{"compound": "CuNb₂Si₂", "space_group": "#71", "method": "MACE-MPA-0 (machine-learned potential)", "formation energy [eV per atom]": -0.53}
{"compound": "triclinic RuP₄", "method": "MS2", "formation energy [eV per atom]": -0.49}
{"compound": "ULi₃S₄", "space_group": "#13", "method": "r²SCAN", "formation energy [eV per atom]": -1.60}
{"compound": "FeCr₂GeN", "space_group": "#25", "method": "r²SCAN", "formation energy [eV per atom]": -0.19}
{"compound": "Ga₂AgV", "space_group": "#123", "method": "PET-OMAD-S (machine-learned potential)", "formation energy [eV per atom]": -0.10}
{"compound": "PbNbK₈As₅", "space_group": "#15", "method": "r2SCAN+rVV10", "formation energy [eV per atom]": -0.62}
{"compound": "Ti5Ru3", "space_group": "P4/mmm", "method": "TM", "remark": "doubtful: it includes the strain energy of another functional's geometry", "formation energy [eV per atom]": -0.59}
{"compound": "RhRu", "space_group": "#141", "method": "r2SCAN+SOC", "formation energy [eV per atom]": 0.06}
{"compound": "Cm₃CdO₄", "space_group": "#166", "method": "GGA-PBEsol", "formation energy [eV per atom]": -2.29}
{"compound": "stannite-type CdCu₂GeTe₄", "method": "r2SCAN+rVV10", "formation energy [eV per atom]": -0.20}
{"compound": "AlHf₂", "space_group": "#194", "method": "r²SCAN", "formation energy [eV per atom]": -0.31}
{"compound": "C₆H₄BrNO₃", "space_group": "#14", "method": "r2SCAN+rVV10", "formation energy [eV per atom]": -0.09}
{"compound": "2H-GaAgO₂", "method": "r²SCAN", "formation energy [eV per atom]": -1.45}
{"compound": "La3Cu2O4Se2", "space_group": "I4/mmm", "method": "r²SCAN", "formation energy [eV per atom]": -2.50}
{"compound": "Cu₃Ba₂O₄Cl₂", "space_group": "#139", "method": "r2SCAN+U", "formation energy [eV per atom]": -1.81}
{"compound": "CuPd₂Sr₃", "space_group": "#62", "method": "r²SCAN", "formation energy [eV per atom]": -0.43}
{"compound": "Sr4CaZn", "space_group": "P4/mmm", "method": "GGA-PBEsol", "formation energy [eV per atom]": -0.04}
{"compound": "ScAgCs₂Cl₆", "space_group": "#225", "method": "r2SCAN+rVV10", "formation energy [eV per atom]": -2.17}
{"compound": "Al₂In₄CdAs₄Se₄", "space_group": "#119", "method": "r2SCAN+rVV10", "formation energy [eV per atom]": -0.56}
{"compound": "Au₈Rh", "space_group": "#139", "method": "r²SCAN", "formation energy [eV per atom]": 0.06}
{"compound": "RhTbSr₃O₆", "space_group": "#167", "method": "r²SCAN", "formation energy [eV per atom]": -2.82}
{"compound": "Ga₂Y₃SiGe", "space_group": "#8", "method": "r²SCAN", "formation energy [eV per atom]": -0.82}
{"compound": "AgKB₂Cl₈", "space_group": "#148", "method": "r²SCAN", "formation energy [eV per atom]": -1.23}
{"compound": "BeCdTe₂", "space_group": "#33", "method": "HSE06+D3", "formation energy [eV per atom]": -0.44}
{"compound": "AlCu₂Ni₆Ca₃", "space_group": "#166", "method": "r²SCAN", "formation energy [eV per atom]": -0.18}
{"compound": "SnGeC₄", "space_group": "#156", "method": "LDA", "formation energy [eV per atom]": 1.20}
{"compound": "PtLi₅O₅", "space_group": "#12", "method": "r²SCAN", "formation energy [eV per atom]": -1.59}
{"compound": "VPaO₄", "space_group": "#65", "method": "r²SCAN", "formation energy [eV per atom]": -3.24}
{"compound": "Fe₂Ca₃O₆", "space_group": "#139", "method": "r2SCAN+U", "formation energy [eV per atom]": -2.56}
{"compound": "BaCa2LaIn4", "space_group": "R-3m", "method": "r²SCAN", "formation energy [eV per atom]": -0.57}
{"compound": "In₂Ag₂TeSe₃", "space_group": "#5", "method": "r2SCAN+rVV10", "formation energy [eV per atom]": -0.45}
{"compound": "Co2Al5", "space_group": "P63/mmc", "method": "LDA", "remark": "doubtful: it includes the strain energy of another functional's geometry", "formation energy [eV per atom]": -0.49, "measured": "formation enthalpy -290 kJ/mol, or -0.43 eV/atom (experimental value quoted from de Boer et al.)"}